crystal, space group, case, measured, functional, remark, surface ionization energy [eV]
Cu2InGaSe4, I-4, "(101) surface, ending in Cu over Se, from the bulk band edges", -, DFT (r2SCAN), -, 5.04
La2 O5 Sn1(100), #55, 9.8 Å thin film, -, HISS, -, 7.28
Zn4O3S, I-42m, "(110) surface, ending in Zn2OS over Zn, from the bulk band edges", -, hybrid DFT (HSE06), -, 7.33
Zn3TeSe2, Cc, "(010) surface, ending in ZnTeSe over Zn, from the bulk band edges", -, hybrid DFT (HSE06), -, 6.00
Hg1 In4 P4 S1(11-20), #160, -, -, DFT (r2SCAN), -, 5.55
Mg3BN3 (magnesium boron nitride), #194, "(10-10) face, outermost layer Mg2N, subsurface Mg2B2N4, from the bulk band edges", -, hybrid DFT (HSE06), -, 4.53
Ba2TaMoO6, Fm-3m, "(100) surface, ending in Ba2O2 over TaMoO4, from the bulk band edges", -, r2SCAN+U, -, 2.20
Ba3 Hf1 O5(100), #140, -, -, DFT (r2SCAN), -, 2.72
Ag3AsSe4, Pmn21, (010) surface, -, r2SCAN+rVV10, -, 5.32
Mg1 Se2 Zn1(10-10), #156, "outermost layer ZnSe, subsurface MgSe, from the bulk band edges", -, r2SCAN+rVV10, -, 6.54
Cl7 Mo2 N1(10-1), #2, "outermost layer a half layer of N, subsurface 2 Cl, 2 Cl, MoCl2, Mo, 2 Cl, Mo, MoCl2, 2 Cl, 2 Cl, 2 N, 2 Cl, 2 Cl, MoCl2 and Mo, from the bulk band edges", -, r2SCAN+U+rVV10, -, 7.40
CaBiO3, P21/c, "(10-1) surface, ending in O over O and O, from the bulk band edges", -, hybrid DFT (HSE06), -, 5.32
Au1 S2 Tl1(100), #127, 11.1 Å thin film, -, hybrid DFT (HSE06), -, 5.63
Cl1 Cs1 F6(11-20), #148, 3.9 Å thin film, -, DFT (r2SCAN), -, 8.03
SrRuO3, C2/m, "(001) surface, ending in Sr over O, from the bulk band edges", -, DFT (r2SCAN), -, 4.90
Li4PbO4 (lithium orthoplumbate), #63, (110) face, -, DFT (r2SCAN), -, 5.38
Ca1 Mg2 Sb2(10-11), #164, "outermost layer Mg, subsurface Sb, from the bulk band edges", -, hybrid DFT (HSE06), -, 3.92
Cs2 F4 O2 Os1(010), #12, 12.6 Å thin film, -, DFT (PBEsol), -, 4.73
Cr4 Ga1 Ni1 Se8(100), #216, "outermost layer a half layer of Ni, subsurface Cr2Se4, from the bulk band edges", -, hybrid DFT (HSE06), -, 5.67
Ba3Te4O11, P-1, "(001) surface, ending in Te over BaO3, from the bulk band edges", -, hybrid DFT (HSE06), -, 5.70
Se3 Th1 Tl2(001), #11, -, -, r2SCAN+rVV10, -, 4.91
Ag2 Fe1 S4 Si1(011), #7, "outermost layer a half layer of Ag, subsurface Ag and S, from the bulk band edges", -, DFT (r2SCAN), -, 5.14
sulvanite-type copper vanadium telluride(110), -, "outermost layer a half layer of Cu2Te2, subsurface CuVTe2, from the bulk band edges", -, r2SCAN+rVV10, -, 4.47
zinc-blende cadmium telluride(110), -, "outermost layer CdTe, subsurface CdTe, from the bulk band edges", surface ionisation energy = 5.78 eV ((110) face), r2SCAN+rVV10, -, 5.50
Ag1 Ga1 Se4 Zn2(110), #121, "outermost layer Se, subsurface 2 Zn, from the bulk band edges", -, DFT (r2SCAN), -, 5.90
Cr1 O6 Pr1 Te1(10-10), #163, "outermost layer Cr (out of CrTe), subsurface a half layer of O, a half layer of O, Te (out of CrTe) and Pr2O4, from the bulk band edges", -, hybrid DFT (HSE06), 4f levels left out, 6.72
ZnMo2O7, P21, "(101) surface, ending in O over O and Mo, from the bulk band edges", -, hybrid DFT (HSE06), -, 9.92
Ag1 P1 S1(011), #62, "outermost layer Ag, subsurface P, from the bulk band edges", -, hybrid DFT (HSE06), -, 5.46
RhBO3, R-3c, "(10-11) surface, ending in half a plane of BO over O, from the bulk band edges", -, hybrid DFT (HSE06), -, 7.17
Ag1 O6 Pt1 Te1(001), #15, "outermost layer Ag, subsurface 3 O, from the bulk band edges", -, hybrid DFT (HSE06), -, 6.16
anti-K2NiF4-type K4OBr2(110), -, "outermost layer a half layer of K, subsurface K2OBr2, from the bulk band edges", -, hybrid DFT (HSE06), -, 2.46
Br1 F2 Hg1 Rb1(110), #11, 11.7 Å thin film, -, DFT (PBEsol), -, 6.80